Computed values

Formula & Symmetry & System & experiment & Method & Remark & Result \\
\hline
tetragonal TaTcIrGa & P4$_2$/mmc & - & - & DFT-r2SCAN & - & energy of formation -0.53 eV per atom \\
TiNb14Sn & P4/mmm & - & - & DFT-r2SCAN & - & electrons per atom (filled shells, Ti 3d) 2.7; band centre from the Fermi level (filled shells, Ti 3d) -1.22 eV; electrons per atom (filled shells, Nb 4d) 4.3; band centre from the Fermi level (filled shells, Nb 4d) -1.72 eV; electrons per atom (filled shells, Sn 5s) 1.2; band centre from the Fermi level (filled shells, Sn 5s) -8.52 eV \\
C22H16N2O14 & P-1 & - & - & r2SCAN+rVV10 shifted to the HSE06 gap & - & onset of direct absorption at 1 per μm 3.86 eV; calculated onset above band gap 0.01 eV; onset of direct absorption at 10 per μm 3.86 eV; direct absorption at 589 nm 0.00 per μm; efficiency of an ideal solar cell 0.5 μm thick by direct absorption 0.1 % \\
tetragonal ThCuPO & P4/nmm & conduction electrons & - & r2SCAN with spin–orbit coupling & The undoped crystal's own electrons and holes change the coefficient by 10 μV/K or more up to 10²⁰ per cm³ at 300 K, up to 10²⁰ at 600 K and up to 10²⁰ at 900 K, and the second set's often at heavier doping and lower temperature too. Those values, of which some even have their sign reversed, hang on the overlap, and on giving electrons and holes the same relaxation time. r2SCAN can close a real gap & highest power factor over relaxation time (300 K) 2.7 ×10¹⁰ W/(m K² s); highest power factor over relaxation time (600 K) 7.0 ×10¹⁰ W/(m K² s); highest power factor over relaxation time (900 K) 13 ×10¹⁰ W/(m K² s) \\
a-Se$_{0.49}$Te$_{0.45}$Ge$_{0.06}$ & - & - & - & r2SCAN+rVV10 & a learned potential made the glass; this method failed its lab check; its conductivities tend to be low & Allen-Feldman thermal conductivity at 300 K 0.135 W/(m K); thermal diffusivity at 300 K 0.112 mm²/s \\
A-La$_2$O$_3$ & - & - & band gap 5.4 eV (single crystal, optical absorption edge) & revTPSS & - & calculated band gap 3.87 eV \\
KCuZrS3 & Cmcm & F on S's site, site 8f at 0 0.38 0.55 & - & r2SCAN with HSE06 band edges & further charges may be stable & unpaired electrons (charge +1) 0.00; unpaired electrons (charge 0) 1 \\
orthorhombic ZnYGaSn & Pmmm & - & - & DFT-r2SCAN & - & volume 20.8 Å³ per atom \\
Cs2KCrF6 & Fm-3m & - & - & PBEsol+DMFT & - & largest lasting moment of a d shell in the paramagnet 2.928 μB; largest instantaneous moment of a d shell 3.010 μB \\
LiNi4Sb & F-43m & - & - & DFT-PBEsol & - & lowest optical phonon at the zone centre (negative if imaginary) -26.81 cm⁻¹ \\
monoclinic PtSeTe & C2/m & +0.75% [010]/[001] shear strain & - & vdW-DF3-opt1 & - & density of states within about 0.2 eV of the Fermi level 0.382 states/eV per atom \\
orthorhombic Ba$_2$SiAsP & Pmmn & - & - & r2SCAN+rVV10 & - & mean Bader charge (Ba) 1.29 e; mean Bader charge (Si) 0.26 e; mean Bader charge (As) -1.50 e; mean Bader charge (P) -1.34 e \\
rhombohedral Mg$_2$SeS & R$\bar{3}$m & substitutional N on the Se site, in the growth limit that most favours this defect & - & r2SCAN with HSE06 band edges & further charges may be stable & formation energy with Fermi level at valence band top (charge 0) 2.23 eV; formation energy with Fermi level at valence band top (charge -1) 2.37 eV \\
monoclinic BiV$_5$O$_{10}$ & C2/m & - & - & r2SCAN+U shifted to the HSE06 gap & - & refractive index at long wavelengths 3.10; electronic permittivity 9.59; refractive index at 589 nm 2.71; birefringence at long wavelengths 0.211; birefringence at 589 nm 1.268; onset of direct absorption at 1 per μm 0.97 eV \\
monoclinic PbFe$_2$Cl$_8$ & C2/m & - & - & r2SCAN+U+rVV10 & - & energy of formation -1.08 eV per atom \\
rhombohedral Ca$_3$Ag$_3$Au & R$\bar{3}$ & - & - & DFT-r2SCAN & - & absorption of a small sphere in water (400 to 700 nm) 38 μm²/μm³; absorption of a small sphere in water (700 to 1350 nm) 4.2 μm²/μm³ \\
rhombohedral B$_6$P & R$\bar{3}$m & neutral missing P atom, P-rich conditions & - & DFT-r2SCAN & - & unrelaxed formation energy 6.69 eV; change of net moment 1 μB \\
orthorhombic Ba$_2$Pt$_3$Sn$_5$ & Ibam & - & - & DFT-r2SCAN & - & energy of formation -0.79 eV per atom \\
NiPtSn & P21/m & - & - & DFT-r2SCAN & - & states at the Fermi level per eV per atom of its element (Ni 3d) 0.84; states at the Fermi level per eV per atom of its element (Pt 5d) 0.25; states at the Fermi level per eV per atom of its element (Sn 5s) 0.081; states at the Fermi level per eV per atom of its element (Sn 5p) 0.30 \\
ZrTi3Zn2N2 & Pm & - & - & DFT-PBEsol & - & bulk modulus 143 GPa \\
monoclinic LiCd$_4$F$_{10}$ & C2/m & - & - & r2SCAN shifted to the HSE06 gap & - & onset of direct absorption at 1 per μm 3.52 eV; calculated onset above band gap 0.07 eV; onset of direct absorption at 10 per μm 3.64 eV; direct absorption at 589 nm 0.00 per μm; efficiency of an ideal solar cell 0.5 μm thick by direct absorption 1.1 % \\
PdCu on a Si(001) substrate & - & - & - & DFT-r2SCAN & - & interface energy -1.18 J/m² \\
β-GeS$_2$ & - & substitutional P on the S site, on the 4e position, fractional coordinates 0.07, 0.17, 0.6 & - & r2SCAN+rVV10 with HSE06 band edges & - & emission width at 300 K (hole capture at charge -1) 0.34 eV \\
tetragonal Au$_4$Si & I$\bar{4}$2m & - & - & PET-OMat-S (machine-learned potential) & - & volume 18.5 Å³ per atom \\
orthorhombic Sr$_2$CdSb$_2$ & Cmc2$_1$ & - & - & PET-MAD-S 1.6 (machine-learned potential) & - & volume 33.7 Å³ per atom \\
Pt8Al21 & I41/a & Al 2p core level, reference: aluminium, in space group 225 & - & DFT-r2SCAN & - & binding energy from the Fermi level 73.10 eV; binding energy shift 0.40 eV; initial state part of the shift 0.17 eV; screening part of the shift 0.23 eV \\
tetragonal TiRh$_2$Sn & I4/mmm & - & - & DFT-r2SCAN & - & lowest optical phonon at the zone centre (negative if imaginary) 119.4 cm⁻¹ \\
orthorhombic CoB & Pnma & - & - & DFT-r2SCAN & - & energy of formation -0.29 eV per atom \\
cubic In$_3$GaP$_4$ & P$\bar{4}$3m & substitutional Sn on the In site & - & DD-RSH-CAM & - & transition level above valence band (+1/0) 1.62 eV; transition level below conduction band (+1/0) 0.00 eV \\
MgRh$_2$O$_4$(110) on a MgO(100) substrate, lattice match 2 & - & - & - & r2SCAN+rVV10 with HSE06 band edges & - & valence offset (film less substrate) 1.30 eV; conduction offset (film less substrate) -2.27 eV \\
monoclinic AlNbO$_4$ & C2/m & free holes & - & r2SCAN with spin–orbit coupling & The holes are so heavy that they may hop rather than move in bands, which the calculation assumes & Seebeck coefficient at 600 K (doping 1e+18 per cm³) 853 μV/K; Seebeck coefficient at 600 K (doping 1e+19 per cm³) 654 μV/K; Seebeck coefficient at 600 K (doping 1e+20 per cm³) 456 μV/K; Seebeck coefficient at 600 K (doping 1e+21 per cm³) 260 μV/K \\
alpha-Cs2MoO4 & Pnma & - & volume 23.15 Å³/atom (diffraction) & DFT-r2SCAN & - & volume 23.2 Å³ per atom \\